r2SCAN shifted to the HSE06 gap gives Cu$_3$K$_3$P$_2$ (R-3m) a refractive index n (λ → ∞) of 2.60, a high-frequency dielectric constant ε$_∞$ of 6.78, an optical constant n at 589 nm of 3.33, a Δn(λ → ∞) of 0.248, a birefringence Δn at 589 nm of 0.899 and a direct absorption onset at α = 1 μm⁻¹ of 2.10 eV.

r2SCAN shifted to the HSE06 gap with spin–orbit coupling gives BiI$_6$Li$_3$ (C2) a refractive index n (λ → ∞) of 2.40, a high-frequency dielectric constant ε$_∞$ of 5.74, an optical constant n at 589 nm of 2.78, a Δn(λ → ∞) of 0.056, a birefringence Δn at 589 nm of 0.099 and a direct absorption onset at α = 1 μm⁻¹ of 2.48 eV.

r2SCAN shifted to the HSE06 gap gives double perovskite strontium yttrium ruthenate a refractive index n (λ → ∞) of 2.20, a high-frequency dielectric constant ε$_∞$ of 4.85, an optical constant n at 589 nm of 2.34, a Δn(λ → ∞) of 0.022, a birefringence Δn at 589 nm of 0.047 and a direct absorption onset at α = 1 μm⁻¹ of 2.91 eV.

r2SCAN shifted to the HSE06 gap gives AsNa$_2$NbO$_6$ (C2/c) a refractive index n (λ → ∞) of 1.80, a high-frequency dielectric constant ε$_∞$ of 3.23, an optical constant n at 589 nm of 1.83, a Δn(λ → ∞) of 0.077, a birefringence Δn at 589 nm of 0.086 and an Abbe number of 33.

r2SCAN+rVV10 shifted to the HSE06 gap gives LaScSe$_3$ (Pnma) a refractive index n (λ → ∞) of 2.98, a high-frequency dielectric constant ε$_∞$ of 8.90, an optical constant n at 589 nm of 3.57, a Δn(λ → ∞) of 0.048, a birefringence Δn at 589 nm of 0.301 and a direct absorption onset at α = 1 μm⁻¹ of 1.90 eV.

r2SCAN shifted to the HSE06 gap gives RbPO2F2 (Pnma) a refractive index n (λ → ∞) of 1.45, a high-frequency dielectric constant ε$_∞$ of 2.11, an optical constant n at 589 nm of 1.46, a Δn(λ → ∞) of 0.049, a birefringence Δn at 589 nm of 0.051 and an Abbe number of 93.

r2SCAN+rVV10 shifted to the HSE06 gap gives Cl$_6$RbTa (C2/c) a refractive index n (λ → ∞) of 1.94, a high-frequency dielectric constant ε$_∞$ of 3.78, an optical constant n at 589 nm of 2.02, a Δn(λ → ∞) of 0.013, a birefringence Δn at 589 nm of 0.019 and an Abbe number of 16.

r2SCAN+rVV10 shifted to the HSE06 gap gives Br$_6$PbRbSc (P-31c) a refractive index n (λ → ∞) of 1.88, a high-frequency dielectric constant ε$_∞$ of 3.54, an optical constant n at 589 nm of 1.95, a Δn(λ → ∞) of 0.070, a birefringence Δn at 589 nm of 0.087 and an Abbe number of 19.

r2SCAN shifted to the HSE06 gap predicts that Cs$_2$O$_{14}$Te$_2$U$_3$ (P-1) has a refractive index n (λ → ∞) of 1.83, a high-frequency dielectric constant ε$_∞$ of 3.36, an optical constant n at 589 nm of 1.87, a Δn(λ → ∞) of 0.089, a birefringence Δn at 589 nm of 0.096 and an Abbe number of 28.

r2SCAN+rVV10 shifted to the HSE06 gap predicts that LaRbSe$_3$Zn (Cmcm) has a refractive index n (λ → ∞) of 2.28, a high-frequency dielectric constant ε$_∞$ of 5.19, an optical constant n at 589 nm of 2.41, a Δn(λ → ∞) of 0.126, a birefringence Δn at 589 nm of 0.156 and an Abbe number of 12.

r2SCAN+rVV10 shifted to the HSE06 gap predicts that Na4U3S8 (R-3m) has a refractive index n (λ → ∞) of 2.31, a high-frequency dielectric constant ε$_∞$ of 5.34, an optical constant n at 589 nm of 2.76, a Δn(λ → ∞) of 0.479, a birefringence Δn at 589 nm of 1.020 and a direct absorption onset at α = 1 μm⁻¹ of 2.40 eV.

r2SCAN shifted to the HSE06 gap predicts that AlBiO$_3$ (R-3c) has a refractive index n (λ → ∞) of 2.44, a high-frequency dielectric constant ε$_∞$ of 5.96, an optical constant n at 589 nm of 2.55, a Δn(λ → ∞) of 0.025, a birefringence Δn at 589 nm of 0.045 and an Abbe number of 17.

r2SCAN shifted to the HSE06 gap gives boron subphosphide (R-3m) a refractive index n (λ → ∞) of 2.65, a high-frequency dielectric constant ε$_∞$ of 7.02, an optical constant n at 589 nm of 2.74, a Δn(λ → ∞) of 0.036, a birefringence Δn at 589 nm of 0.046 and an Abbe number of 26. Measurements on it find a refractive index of 2.8 (at 589 nm, in the basal plane, 300 K).

r2SCAN+rVV10 shifted to the HSE06 gap gives BrH$_8$N$_3$Zn (P2$_1$/c) a refractive index n (λ → ∞) of 1.64, a high-frequency dielectric constant ε$_∞$ of 2.70, an optical constant n at 589 nm of 1.66, a Δn(λ → ∞) of 0.038, a birefringence Δn at 589 nm of 0.041 and an Abbe number of 42.

r2SCAN+rVV10 shifted to the HSE06 gap gives K2NaCdCl5 (Cmc21) a refractive index n (λ → ∞) of 1.65, a high-frequency dielectric constant ε$_∞$ of 2.73, an optical constant n at 589 nm of 1.68, a Δn(λ → ∞) of 0.021, a birefringence Δn at 589 nm of 0.022 and an Abbe number of 42.

r2SCAN shifted to the HSE06 gap gives Rb3PuO4(OH)2·H2O (P21/c) a refractive index n (λ → ∞) of 1.74, a high-frequency dielectric constant ε$_∞$ of 3.04, an optical constant n at 589 nm of 1.78, a Δn(λ → ∞) of 0.124, a birefringence Δn at 589 nm of 0.134 and an Abbe number of 26.

r2SCAN+rVV10 shifted to the HSE06 gap gives ErK$_3$Sm$_2$Te$_6$ (C2/m) a refractive index n (λ → ∞) of 2.50, a high-frequency dielectric constant ε$_∞$ of 6.26, an optical constant n at 589 nm of 2.81, a Δn(λ → ∞) of 0.180, a birefringence Δn at 589 nm of 0.330 and a direct absorption onset at α = 1 μm⁻¹ of 2.79 eV.

r2SCAN shifted to the HSE06 gap gives La$_2$MnS$_6$Sc (P2$_1$/c) a refractive index n (λ → ∞) of 2.99, a high-frequency dielectric constant ε$_∞$ of 8.95, an optical constant n at 589 nm of 2.94, a Δn(λ → ∞) of 0.233, a birefringence Δn at 589 nm of 0.208 and a direct absorption onset at α = 1 μm⁻¹ of 0.86 eV.

r2SCAN+U shifted to the HSE06 gap gives ε-diiron trioxide a refractive index n (λ → ∞) of 2.27, a high-frequency dielectric constant ε$_∞$ of 5.17, an optical constant n at 589 nm of 2.40, a Δn(λ → ∞) of 0.037, a birefringence Δn at 589 nm of 0.042 and an Abbe number of 13. In experiments on Fe2O3 (R-3c), the electronic permittivity is 6.7 (single crystal, along c, infrared reflectivity). In experiments on Fe2O3 (haematite, R-3c), the size of the birefringence is 0.28 (at 589 nm). In experiments on Fe2O3 (hematite, R-3c), the refractive index is 2.9.

r2SCAN+rVV10 shifted to the HSE06 gap predicts that C$_{15}$H$_{10}$CsNO$_4$ (P2$_1$) has a refractive index n (λ → ∞) of 1.88, a high-frequency dielectric constant ε$_∞$ of 3.54, an optical constant n at 589 nm of 1.99, a Δn(λ → ∞) of 0.430, a birefringence Δn at 589 nm of 0.541 and an Abbe number of 8.9.

r2SCAN shifted to the HSE06 gap predicts that HfO$_6$Rb$_2$Te (Fm-3m) has a refractive index n (λ → ∞) of 1.95, a high-frequency dielectric constant ε$_∞$ of 3.80, an optical constant n at 589 nm of 1.98, an Abbe number of 39, a direct absorption onset at α = 1 μm⁻¹ of 4.90 eV and a theoretical excess of the optical onset over the energy gap of 0.92 eV.

r2SCAN shifted to the HSE06 gap with spin–orbit coupling gives F$_6$InNaPb (P4$_2$nm) a refractive index n (λ → ∞) of 1.56, a high-frequency dielectric constant ε$_∞$ of 2.45, an optical constant n at 589 nm of 1.59, a Δn(λ → ∞) of 0.033, a birefringence Δn at 589 nm of 0.034 and an Abbe number of 37.

r2SCAN+rVV10 shifted to the HSE06 gap predicts that C5H9DyN2O8 (C2221) has a refractive index n (λ → ∞) of 1.59, a high-frequency dielectric constant ε$_∞$ of 2.52, an optical constant n at 589 nm of 1.61, a Δn(λ → ∞) of 0.061, a birefringence Δn at 589 nm of 0.062 and an Abbe number of 51.

r2SCAN shifted to the HSE06 gap gives AlFe$_2$V (Fm-3m) a refractive index n (λ → ∞) of 4.94, a high-frequency dielectric constant ε$_∞$ of 24.4, an optical constant n at 589 nm of 6.80, a direct absorption onset at α = 1 μm⁻¹ of 1.71 eV, a theoretical excess of the optical onset over the energy gap of 0.54 eV and a direct absorption onset at α = 10 μm⁻¹ of 2.00 eV.